With AM05, we obtain for full-Heusler Ru2VGe (remark: in its own antiferromagnetic order) a net magnetic moment μ of 0.00 μB/atom.

Calculations on trigonal Mo3S4Se2 (P3m1) (using the Zr3S4Se2 cell parameters) with r2SCAN+rVV10 (remark: doubtful: two programs disagree under rVV10) yield a net magnetic moment μ of 0.67 μB/atom.

With r2SCAN+U shifted to the HSE06 gap, we obtain for trigonal Rb3SrNi2F9 (P-3m1) a direct optical absorption onset E_onset at 1 μm⁻¹ of 6.78 eV, a calculated excess of the optical onset over the energy gap of 0.29 eV, a direct optical absorption onset E_onset at 10 μm⁻¹ of 6.83 eV, an absorption coefficient at 589 nm from direct transitions of 0.00 per μm and an ideal PCE at 0.5 μm absorber thickness (direct transitions only) of 0.0 %.

With PET-OMat-S (machine-learned potential), we obtain for rhombohedral SrGaB2O6 (R-3) (+0.5% equibiaxial strain in (0001)) a strain energy Es of 0.410 meV per atom and a ⟨σ∥⟩ (tension positive) of 1.110 GPa.

With r2SCAN+rVV10, we obtain for CaLa2Te3 (P-3m1) an average volume per atom of 33.2 Å³ per atom.

Calculations on monoclinic Ca4ZnFe3Si8O24 (P2) with r2SCAN+U (remark: the magnetic order is undecided) yield a net magnetic moment μ of 0.10 μB/atom.

Calculations on rhombohedral KErO2 (R-3m) with r2SCAN shifted to the HSE06 gap yield a refractive index n (λ → ∞) of 1.80, an electronic dielectric constant of 3.25, a real part of the complex refractive index at 589 nm of 1.83, an optical birefringence (λ → ∞) of 0.067, a double refraction for 589 nm light of 0.072 and an Abbe coefficient of 43.

With r2SCAN + SOC, we obtain for electrons in PtGa (P213) (remark: The undoped crystal's own electrons and holes change the coefficient by 10 μV/K or more up to 10²¹ per cm³ at 300 K, up to 10²¹ at 600 K and up to 10²¹ at 900 K, and the second set's often at heavier doping and lower temperature too. Those values, of which some even have their sign reversed, hang on the overlap, and on giving electrons and holes the same relaxation time. HSE06 gives these bands no gap) a thermopower at 900 K for a doping level of 1e+18 cm⁻³ of 36 uV/K, a thermopower at 900 K for a doping level of 1e+19 cm⁻³ of 36 uV/K, a thermopower at 900 K for a doping level of 1e+20 cm⁻³ of 35 uV/K and a thermopower at 900 K for a doping level of 1e+21 cm⁻³ of 22 uV/K.

With r2SCAN, we obtain for tetragonal LaRh2GaGe (I4mm) an EFG tensor eigenvalue Vzz for Ga of 3.00 ×10²¹ V/m², a gallium electric field gradient (EFG) asymmetry parameter of 0.00, an absolute value of the nuclear quadrupole coupling constant of gallium of 12.4 MHz, a highest NQR transition frequency for Ga of 6.19 MHz, an EFG tensor eigenvalue Vzz for Ge of 4.22 ×10²¹ V/m² and a germanium electric field gradient (EFG) asymmetry parameter of 0.00.

With r2SCAN, we obtain for tetragonal TiGa2 (I4_1/amd) a N(EF) of 0.31 per eV per atom.

Calculations on hexagonal La3Pd3Au2 (P-62m) with r2SCAN yield a shear modulus μ of 28.8 GPa, a Young's modulus of 77.8 GPa, a Poisson ratio of 0.35, a theoretical density of 9.94 g/cc, a bulk modulus −V(∂P/∂V) of 87.9 GPa and a universal elastic anisotropy index of 0.10.

Calculations on tetragonal MnAgZnIn (P4mm) (uniaxially strained by -0.75% along [110]) with AM05 (remark: doubtful) yield an electron spin polarization in an energy window around EF of -21.68 %.

Calculations on RhPb2 on Ge(001) with r2SCAN with HSE06 band edges (remark: this method failed its lab check) yield an n-type Schottky barrier height of 0.63 eV and a p-type Schottky barrier height of 0.03 eV.

Calculations on LaRhPtSn2 (P4/nmm) with r2SCAN yield a lightness in the CIE L*a*b* color space of 77, a CIELAB a* of -1, a colour coordinate b* of 9 and a C* (CIELAB color) of 9.

With r2SCAN with HSE06's shift, we obtain for amorphous Ta75Hf7Te18 oxide (remark: a learned potential made the glass) a calculated band gap energy by the Tauc method of 4.427 eV and a RI at 633 nm of 2.125.

Calculations on orthorhombic CuNiCoS4 (Imma) with r2SCAN yield an occupation n_3d per Cu atom of 9.6, an occupied Cu 3d band center relative to the Fermi level of -2.83 eV, an occupation n_3d per Ni atom of 8.5, an occupied Ni 3d band center relative to the Fermi level of -3.18 eV, an occupation n_3d per Co atom of 7.6 and an occupied Co 3d band center relative to the Fermi level of -2.16 eV.

Calculations on Tl2HCl3 (P-1) with r2SCAN+rVV10 yield a me* (DOS) of 1.1 m0, a 300 K effective density of conduction-band states NC of 2.9e+19 cm⁻³, an E_CB2 − E_CB1 of 0.02 eV, an effective mass (holes) of 1.4 m0, a valence-band density-of-states effective mass of 3.4 m0 and a NV (300 K) of 1.5e+20 cm⁻³.

Calculations on BaRhPuO6 (P-31c) with r2SCAN yield an average electron effective mass of 6.90 m0.

Calculations on tetragonal BiOCl (P4/nmm) with r2SCAN yield a bulk modulus K of 46 GPa. In experiments on BiOCl (P4/nmm), the bulk modulus is 54 GPa (nanostructure, high-pressure X-ray diffraction).

Calculations on orthorhombic LuPt2Si (Pnma) with r2SCAN (remark: metallic, and in good metals electrons carry most of the heat) yield a B/G ratio of 2.61, a longitudinal sound velocity vL of 4.19 km/s, a shear wave velocity of 2.11 km/s, a mean sound speed of 2.37 km/s, a θD of 275 K and a theoretical minimum κL of 0.71 W m-1 K-1.

With r2SCAN, we obtain for rhombohedral YBi(BO3)2 (R-3) a bulk modulus K of 139 GPa.

With r2SCAN, we obtain for HoAgSe2 (P212121) a largest longitudinal piezoelectric stress constant of 0.05 C m⁻², a maximum longitudinal piezoelectric strain constant of 1.1 pC/N, a largest piezoelectric shear constant d of 5.2 pC/N, an absolute value of the hydrostatic piezoelectric modulus dh of 0.0 pC/N, a largest longitudinal piezoelectric voltage constant of 7.4 mV m/N and a highest thickness coupling coefficient k_t² of 0.0 %.

Calculations on the (110) surface of Nb3Ni2Si (Imma) (no spin) with r2SCAN yield a vacuum work function of 4.39 eV.

With r2SCAN, we obtain for full-Heusler Ru2CrGe a root-mean-square displacement of Ru along one axis at 298 K of 0.052 Å, a root-mean-square displacement of Cr along one axis at 298 K of 0.055 Å and a root-mean-square displacement of Ge along one axis at 298 K of 0.060 Å.